DFT results

## rhombohedral PbMgO3 in R3c, rhombohedral
PBEsol, harmonic results
PBEsol first phonon gap edge ratio (upper/lower, 1 if gapless): 1.36
phonon zero-point energy (ZPE) with the PBEsol functional: 61.0 meV/atom
S_vib (298 K, PBEsol): 100.0 J/(mol K)

## rhombohedral Li4BaAl in R-3m, rhombohedral, element: Ba
PBEsol, harmonic, at constant volume results
harmonic lattice specific heat at 298 K computed with the PBEsol functional: 133.8 J/(mol K)

## tetragonal Sr4As2O in I4/mmm, tetragonal
r²SCAN, harmonic results
high-to-low edge ratio of the lowest-lying vibrational band gap at the r2SCAN level (1 if no gap opens): 1.44
r2SCAN zero-point vibrational energy: 25.9 meV/atom
r2SCAN vibrational entropy at 298 K: 283.5 J/(mol K)

## SnW3O8 in Immm
DFT (PBEsol) results
directionally averaged linear coefficient of thermal expansion (CTE) at room temperature: 5.106 ppm/°C
thermodynamic Grüneisen parameter γ_th at room temperature: 1.247
heat capacity at constant pressure (300 K): 235.2 J/(mol K)
entropy at 298.15 K: 224.9 J/(mol K)

## tetragonal ordered Al0.5In0.5Sb in P-4m2, tetragonal
PET-OMAD-S (machine-learned potential) results
directionally averaged linear coefficient of thermal expansion (CTE) at room temperature: 1.414 ppm/°C
thermodynamic Grüneisen parameter γ_th at room temperature: 0.159
heat capacity at constant pressure (300 K): 47.08 J/(mol K)
entropy at 298.15 K: 77.34 J/(mol K)

## orthorhombic LaNi4Sb4 in Cmcm, orthorhombic, element: La
a learned potential, harmonic, at constant volume, on a structure that the potential relaxed and DFT didn't results
harmonic heat capacity at 298 K by a learned potential: 215.1 J/(mol K)

## tetragonal Hf3Ge2 in P4/mbm, tetragonal, element: Ge
a learned potential, harmonic, at constant volume, on a structure that the potential relaxed and DFT didn't results
harmonic heat capacity at 298 K by a learned potential: 119.0 J/(mol K)

## monoclinic HgTiO3 in C2/m, monoclinic
r²SCAN+D4, harmonic, at constant volume results
harmonic vibrational heat capacity at 298 K calculated with r2SCAN: 97.0 J/(mol K)

## tetragonal Al3Ge5Si2As2 in P-4m2, tetragonal
a learned potential, quasi-harmonic to first order, at constant pressure, on a structure that the potential relaxed and DFT didn't results
molar heat capacity C_p at room temperature using a machine-learning force field: 265 J/(mol K)

## TiAl3-type InPd3 in I4/mmm
DFT (PBEsol) results
softest optical mode frequency at q = 0 (negative if unstable): 138.0 cm-1
directionally averaged linear coefficient of thermal expansion (CTE) at room temperature: 11.96 ppm/°C
thermodynamic Grüneisen parameter γ_th at room temperature: 2.404
heat capacity at constant pressure (300 K): 99.92 J/(mol K)
entropy at 298.15 K: 152.08 J/(mol K)

## ε-TiH2 in I4/mmm, tetragonal
DFT (PBEsol) results
softest optical mode frequency at q = 0 (negative if unstable): 1144 cm-1
directionally averaged linear coefficient of thermal expansion (CTE) at room temperature: 5.391 ppm/°C
thermodynamic Grüneisen parameter γ_th at room temperature: 1.097
heat capacity at constant pressure (300 K): 27.756 J/(mol K)
entropy at 298.15 K: 27.024 J/(mol K)
observed: heat capacity 30.3 J/(mol K) (298.15 K), standard entropy 29.7 J/(mol K) (298.15 K); TiH2 (Fm-3m): linear thermal expansion coefficient 12.53 10⁻⁶/K (powder, 303 to 673 K, in-situ EXAFS)

## hexagonal CsGeI3 in P6_3/mmc, hexagonal, temperature: 300
PET-OMAD, anharmonic (SCPH), at 300 K (on a structure that the potential relaxed and DFT didn't) results
MLIP-based SCPH volume V at room temperature: 42.43 A^3/atom
MLP-based SCPH phonon entropy S_ph at room temperature: 291.5 J/(mol K)
observed: CsGeI3 (R3m): volume 42.79 Å³/atom (293 K, diffraction)

## monoclinic CaB2O4 in C2/c, monoclinic
PBEsol, quasi-harmonic to first order, at constant pressure results
constant-pressure heat capacity at room temperature calculated with PBEsol: 107.1 J/(mol K)
observed: CaB2O4 (orthorhombic): heat capacity 103.9 J/(mol K) (298 K)

## Li2CaIn in Fm-3m
PBEsol, quasi-harmonic to first order, at constant pressure, with the electrons' part, if any results
constant-pressure heat capacity at room temperature calculated with PBEsol: 96.8 J/(mol K)

## cubic CuS in F-43m, cubic
PBEsol, quasi-harmonic to first order, at constant pressure, with the electrons' part, if any results
constant-pressure heat capacity at room temperature calculated with PBEsol: 46.4 J/(mol K)
observed: CuS (P63/mmc): heat capacity 47.8 J/(mol K) (298.15 K, evaluated compilation)

## orthorhombic PdBr2 in Pnnm, orthorhombic
r²SCAN+rVV10, harmonic, at constant volume results
harmonic vibrational heat capacity at 298 K calculated with r2SCAN: 71.4 J/(mol K)

## cubic TiMo in Pm-3m, cubic
PET-OMAD-S (machine-learned potential) results
directionally averaged linear coefficient of thermal expansion (CTE) at room temperature: 9.335 ppm/°C
thermodynamic Grüneisen parameter γ_th at room temperature: 1.771
heat capacity at constant pressure (300 K): 47.52 J/(mol K)
entropy at 298.15 K: 64.76 J/(mol K)

## B2 CoAl in Pm-3m, at 3 GPa
PET-OMAD-S (machine-learned potential) results
directionally averaged linear coefficient of thermal expansion (CTE) at room temperature: 9.073 ppm/°C
thermodynamic Grüneisen parameter γ_th at room temperature: 1.647
heat capacity at constant pressure (300 K): 43.08 J/(mol K)
entropy at 298.15 K: 40.78 J/(mol K)
observed: CoAl (cubic, Pm-3m) at ambient pressure: standard entropy 54.4 J/(mol K) (298 K)

## orthorhombic MoMn2B in Cmcm, orthorhombic
a learned potential, quasi-harmonic to first order, at constant pressure, on a structure that the potential relaxed and DFT didn't results
molar heat capacity C_p at room temperature using a machine-learning force field: 82.8 J/(mol K)

## LiIrGa2 in Fm-3m, at 9 GPa
PET-OMAD-S (machine-learned potential) results
softest optical mode frequency at q = 0 (negative if unstable): 173.8 cm-1
directionally averaged linear coefficient of thermal expansion (CTE) at room temperature: 10.38 ppm/°C
thermodynamic Grüneisen parameter γ_th at room temperature: 1.828
heat capacity at constant pressure (300 K): 91.16 J/(mol K)
entropy at 298.15 K: 120.84 J/(mol K)

## hexagonal LuCuSi in P6_3mc, hexagonal
PBEsol, quasi-harmonic to first order, at constant pressure, with the electrons' part, if any results
constant-pressure heat capacity at room temperature calculated with PBEsol: 71.1 J/(mol K)

## cubic PdSiSe in P2_13, cubic
PBEsol, harmonic results
PBEsol first phonon gap edge ratio (upper/lower, 1 if gapless): 1.36
phonon zero-point energy (ZPE) with the PBEsol functional: 40.3 meV/atom
S_vib (298 K, PBEsol): 82.8 J/(mol K)

## Ba2Al6S11 in P1
PBEsol, quasi-harmonic to first order, at constant pressure, with the electrons' part, if any results
constant-pressure heat capacity at room temperature calculated with PBEsol: 412 J/(mol K)

## tetragonal InBN2 in P-4m2, tetragonal
DFT (PBEsol) results
softest optical mode frequency at q = 0 (negative if unstable): 242.7 cm-1
directionally averaged linear coefficient of thermal expansion (CTE) at room temperature: 5.589 ppm/°C
α_⊥c(300 K): 7.289 ppm/°C
CTE ∥ c at room temperature: 2.189 ppm/°C
thermodynamic Grüneisen parameter γ_th at room temperature: 1.352
heat capacity at constant pressure (300 K): 64.88 J/(mol K)

## tetragonal ThAu2Ga2 in I4/mmm, tetragonal, element: Au
PBEsol, harmonic results
PBEsol first phonon gap edge ratio (upper/lower, 1 if gapless): 1.12
phonon zero-point energy (ZPE) with the PBEsol functional: 20.6 meV/atom
S_vib (298 K, PBEsol): 227.0 J/(mol K)
phonon band centre of the Au sublattice (DFT-PBEsol): 89 cm-1
average force constant of the Au atoms from DFT-PBEsol: 129 N/m
single-axis r.m.s. vibration amplitude of gold at 0 K calculated with the PBEsol functional: 0.038 Å

## RbCdP in P63/mmc, element: Rb
PBEsol, harmonic, at constant volume results
harmonic lattice specific heat at 298 K computed with the PBEsol functional: 71.4 J/(mol K)

## Ti2O in Pnnm
a learned potential, harmonic, on a structure that the potential relaxed and DFT didn't results
upper edge divided by lower edge of the lowest-frequency gap in the phonon spectrum computed with a machine-learning force field (1 without a gap): 1.17
zero-point energy from a machine-learned potential: 61.7 meV/atom
vibrational entropy at 298 K from a machine-learning potential: 53.7 J/(mol K)

## Ca2GaSeBr5 in P3m1
PET-MAD, harmonic (on a structure that the potential relaxed and DFT didn't) results
upper edge divided by lower edge of the lowest-frequency gap in the phonon spectrum computed with a machine-learning force field (1 without a gap): 1.14
zero-point energy from a machine-learned potential: 24.3 meV/atom
vibrational entropy at 298 K from a machine-learning potential: 374.4 J/(mol K)
harmonic heat capacity at 298 K by a learned potential: 215.1 J/(mol K)

## cubic LiHo2In in Fm-3m, cubic
PET-OMat, quasi-harmonic to first order, at constant pressure (on a structure that the potential relaxed and DFT didn't) results
molar heat capacity C_p at room temperature using a machine-learning force field: 96.4 J/(mol K)

## rock salt CsH
DFT (PBEsol) results
remark: doubtful
directionally averaged linear coefficient of thermal expansion (CTE) at room temperature: 35.04 ppm/°C
thermodynamic Grüneisen parameter γ_th at room temperature: 0.994
heat capacity at constant pressure (300 K): 41.30 J/(mol K)
entropy at 298.15 K: 72.12 J/(mol K)
observed: heat capacity 40.6 J/(mol K) (298 K)

## orthorhombic BaCu4S3 in Cmcm, orthorhombic
a learned potential, quasi-harmonic to first order, at constant pressure, on a structure that the potential relaxed and DFT didn't results
molar heat capacity C_p at room temperature using a machine-learning force field: 191.2 J/(mol K)

## trigonal Hf2ZrC3 in P-3m1, trigonal
PET-OMAD-S (machine-learned potential) results
softest optical mode frequency at q = 0 (negative if unstable): 111.5 cm-1
directionally averaged linear coefficient of thermal expansion (CTE) at room temperature: 5.467 ppm/°C
α_⊥c(300 K): 6.159 ppm/°C
CTE ∥ c at room temperature: 4.083 ppm/°C
thermodynamic Grüneisen parameter γ_th at room temperature: 1.441
heat capacity at constant pressure (300 K): 115.38 J/(mol K)